Computed values

Calculations on BaAgBSe3 (No. 12) with r²SCAN+rVV10 yield a centre of gravity of the occupied Se 4p states with respect to the top of the valence band of -2.47 eV. With r²SCAN, we obtain for ZrNbO4F (No. 9) a self-trapping energy EST for electrons of 0.37 eV, a separation between the self-trapped electron level and the bottom of the conduction band of 1.05 eV and an electron self-trapping energy at a metal or metalloid site of 0.37 eV. Calculations on Bi6RuO12 (No. 2) with r²SCAN (remark: may be too low, without LO-TO splitting) yield an upper limit of the phonon spectrum of 665 cm⁻¹. Calculations on TiCuGe (No. 189) with r²SCAN yield a shortest Cu–Ge distance of 2.42 Å and a shortest Ti–Ge distance of 2.66 Å. Calculations on the Zn_Cu–Cl_O pair in cuprite Cu2O with r²SCAN (remark: the host may rearrange around Cl_O–Zn_Cu(-2); the host may rearrange around Cl_O(-1)) yield an Eb (Cl_O′ + Zn_Cu′ → (Cl_O-Zn_Cu)′′, isolated defects minus complex) of 0.66 eV. With r²SCAN, we obtain for SrCd2Ga2 (No. 139) a Fermi-level density of states of 0.32 per eV per atom. Calculations on Hf3TiP5 (No. 8) with GGA-PBEsol yield a formation energy from the elements of -1.06 eV/atom. Calculations on K2Zn2Be2Si3O11 (Imma) with r²SCAN (remark: without LO-TO splitting) yield a highest-frequency Γ mode without LO–TO splitting of 1101 cm⁻¹. With r²SCAN, we obtain for HfZrNi4In2 (P-6m2) a Hf 5d PDOS at EF (states/eV/Hf atom) of 0.68, a Zr 4d PDOS at EF (states/eV/Zr atom) of 0.77, a Ni 3d PDOS at EF (states/eV/Ni atom) of 0.45, an In 5s PDOS at EF (states/eV/In atom) of 0.023 and an In 5p PDOS at EF (states/eV/In atom) of 0.51. Calculations on rhombohedral BiFeO3 (R3c) with r²SCAN+U shifted to the HSE06 gap yield a long-wavelength index of refraction of 2.47, an ε∞ of 6.10, a n(589 nm) of 2.61, a Δn (long-wavelength limit) of 0.089, a 589 nm birefringence of 0.117 and an Abbe number Vd of 14. In the lab, it shows a size of the birefringence of 0.34 (at 550 nm, optically negative, 297 K, retardation measured on an oblique cut). In the lab, BiFeO3 (R3c) shows a refractive index of 2.91 (at 1550 nm, 298 K, polycrystalline film, spectroscopic ellipsometry). Calculations on GaWMoO6 (No. 7) with r²SCAN+U and HSE06 yield a largest squared electromechanical coupling factor for thickness-shear vibration of 0.4 %, a highest transverse thin-film piezoelectric coefficient e31,f of 0.44 C/m2 and an energy-harvesting figure of merit FOM_max of 0.75 GPa. With HSE, we obtain for LiInS2 (Pna21) a calculated direct band gap of 3.32 eV and a calculated Eg (with SOC) of 3.29 eV. In the lab, it shows a band gap of 3.57 eV (orthorhombic wurtzite-type (beta-NaFeO2 type), single crystal, 300 K, optical absorption edge) and a band gap of 3.56 eV (295 K, optical transmittance). Calculations on KTlCu2F6 (No. 97) with r²SCAN+U yield a convex hull distance ΔE_hull of 2 meV atom⁻¹, a theoretical density of 5.81 g cm⁻³ and a ΔEf with SOC of -2.155 eV/atom. With rev-vdW-DF2, we obtain for AlGeSe3 (R-3) a calculated direct band gap of 1.48 eV. With r²SCAN, we obtain for Nb5Pd2 (No. 139) an absorption cross section per unit volume of a small sphere in water from 400 to 700 nm of 11 μm²/μm³ and an absorption cross section per unit volume of a small sphere in water from 700 to 1350 nm of 4.3 μm²/μm³. With r²SCAN+U, we obtain for NaCaVF6 (No. 102) a magnetic moment on the vanadium atom of 1.54 μB. With r²SCAN, we obtain for sillimanite (Al2SiO5) an elongation of the equilibrium morphology of 1.09, a flatness of the equilibrium crystal habit of 2.1, a surface area fraction of the dominant form on the equilibrium crystal shape of 45 %, a Wulff-averaged surface energy of 1.29 J/m2, a formation energy at a particle size of 5 nm of -3.080 eV/atom and a sphericity of the Wulff shape of 0.82. Calculations on the (010) surface of ZnHfN2 (Pna21) (atoms: as cut) with HSE06, as a correction to r²SCAN+rVV10 yield a surface HSE06 ionisation potential (IP) of 5.05 eV and a surface electron affinity χ calculated with HSE06 of 1.34 eV. Calculations on Ti2ZnAl3 (No. 194) with GGA-PBEsol yield a minimum optical phonon frequency ω_min at the Γ point (imaginary modes negative) of 86.45 cm⁻¹, a phonon contribution to the basal-plane electrical resistivity at 300 K of 48.63 uOhm cm, an e-ph resistivity at 300 K (I ∥ c) of 31.77 uOhm cm, an electron-phonon coupling parameter of 0.213 and an electron mean free path (EMFP) at 300 K of 5.798 nm. Calculations on ScTiN (No. 187) with HSE yield a C33 of 281.2 GPa, a C44 of 61.97 GPa, a Poisson's ratio (Hill) of 0.220, a longitudinal wave speed cL in a polycrystal of 7.877 km/s, a transverse wave speed cT in a polycrystalline solid of 4.717 km/s and a θD from the mean sound velocity of 648.4 K. With r²SCAN with HSE06 band edges, we obtain for the point defect N_O in BaSr2O3 (No. 164) (Wyckoff position 2d (1/3, 2/3, 0.82), most favorable growth conditions for the defect) (remark: further charges may be stable) a defect formation energy at the valence band maximum (q = 0) of 1.29 eV and a defect formation energy at the valence band maximum (q = -1) of 3.82 eV. Calculations on HfWFe4 (No. 216) with r²SCAN yield a formation energy from the elements of 0.01 eV/atom. With EV93, we obtain for V2IrC (11-20) (No. 160) (8.5 Å thick) a DOS near EF (about ±0.2 eV) of 0.844 states/eV per atom. Calculations on L10 platinum manganese (110) with a trigonal platinum diselenide (0001) overlayer with r²SCAN+rVV10 yield a W_sep of 1.48 J/m2, a shortest nearest-neighbour distance across the interface of 2.44 Å and a Φ(PtSe2) − Φ(MnPt) of 0.39 eV.